Calculated properties

According to HSE06, Au₅Zn₄Bi in P4/mmm has a calculated band gap of 0.00 eV.
At the r2SCAN+D3(BJ) level, TeSe₂ in C2/m (uniaxial strain ε = +2% along [001]) shows a volume of 28.0 Å³ per atom.
At the r2SCAN+rVV10 level, C₁₄H₁₁O₄Rb in C2/c shows a shear modulus of 5.6 GPa, a Young's modulus of 14.9 GPa, a Poisson ratio of 0.32, a density of 1.79 g/cm³, a hydrostatic bulk modulus of 12.6 GPa and a universal anisotropy index of 4.8.
According to r2SCAN+rVV10 with HSE06 band edges, a Cmm2 V₂MoO₈ (010)/Pnma MoO₃ (100) heterostructure has a valence offset (film less substrate) of 1.92 eV and a conduction offset (film less substrate) of 0.66 eV.
At the r2SCAN level, K₂SnAs₂O₆ in P-3m1 shows an electron effective mass of 0.59 electron masses.
At the r2SCAN+U level, BeNiGe₂O₆ in C2/c shows a nearest neighbours (Be–O) of 1.64 Å, a nearest neighbours (Ge–O) of 1.73 Å and a nearest neighbours (Ni–O) of 2.03 Å.
According to HSE06+D3, Sn3S2Se4 in P-3m1 (+3% biaxial strain in the (0001) plane) has a volume of 26.3 Å³ per atom.
As measured, MgMoO4 (C2/m) has a band gap of 4.97 eV (single crystal, optical absorption edge). According to HSE06, beta-MgMoO4 in C2/m has a calculated least direct gap of 5.23 eV.